CaMnP2O7 (space group P-1) | r²SCAN+U | elastic stiffness constant C<sub>24</sub>: 3.7 GPa | elastic stiffness constant C<sub>25</sub>: -2.4 GPa | elastic stiffness constant C<sub>26</sub>: -24.4 GPa | elastic stiffness constant C<sub>34</sub>: 17.8 GPa | elastic stiffness constant C<sub>35</sub>: 1.2 GPa | elastic stiffness constant C<sub>36</sub>: 6.7 GPa
Ni<sub>2</sub>Si/Si(001) contact, with Ba segregation | r²SCAN with HSE06 band edges (remark: this method failed its lab check) | E<sub>c</sub> − E<sub>F</sub> at the interface: 0.35 eV | E<sub>F</sub> − E<sub>v</sub> at the interface: 0.77 eV
Ca<sub>2</sub>LaTaO<sub>6</sub> (space group C2/m) | r2SCAN (remark: has imaginary modes) | min. phonon freq. (imag. as negative): -120 1/cm | maximum phonon wavenumber: 779 1/cm
CsCeGeS4 (space group P21/m) | r²SCAN+rVV10 | E<sub>form</sub>: -1.5 eV per atom
BaCa<sub>2</sub>Cu<sub>2</sub>Ge<sub>2</sub> (space group R-3m) | r2SCAN | electric field gradient V<sub>zz</sub> at Ge: 2.30 ×10²¹ V/m² | Ge quadrupolar asymmetry parameter η<sub>Q</sub>: 0.00 | magnitude of the Ge quadrupole coupling constant: 10.9 MHz | highest ν<sub>NQR</sub>(Ge): 1.82 MHz
Bi<sub>2</sub>Hg<sub>3</sub>O<sub>6</sub> (space group R-3c) | HSE06 | calculated minimum vertical gap between the valence and conduction bands: 3.58 eV
Ba<sub>2</sub>Sn (space group Pnma) | r2SCAN | bulk elastic modulus: 22 GPa
Ba3Pt2Ag2Zn4 (space group P-3m1) | r2SCAN | R at λ = 450 nm: 48 % | R at λ = 550 nm: 57 % | R at λ = 633 nm: 56 % | R at λ = 650 nm: 56 %
CrFe4Co (space group P4/mmm) | r²SCAN + SOC | orbital moment of Co for c-axis magnetisation: 0.061 μB | orbital magnetic moment of cobalt with spins along the a axis: 0.063 μB
thorium oxide (space group Pnma) | r2SCAN | incompressibility K: 169 GPa; vs observed: ThO2 (Fm-3m): bulk modulus 193 GPa (298 K)
Sr<sub>4</sub>Hf<sub>3</sub>O<sub>10</sub> (space group I4/mmm) | r2SCAN | axial strain ε<sub>a</sub> (%) at a volume strain of 1%: 0.32 | linear strain along c (%) per 1% increase in volume: 0.35
8H-carborundum | HSE06 | electronic part of the relative permittivity (ε<sub>el</sub>): 6.44 | optical refractive index: 2.54 | refractive index anisotropy (Δn): 0.027 | normal-incidence reflectivity from ε<sub>∞</sub>: 0.189 | electronic polarizability: 3.18 Å³ per formula unit; vs observed: SiC (3C, F-43m): electronic permittivity 6.52; SiC (6H, P63mc): refractive index 2.72; SiC (8-layer polytype, P63mc): size of the birefringence 0.0377 (doped, at 584 nm, interference fringes in a prism)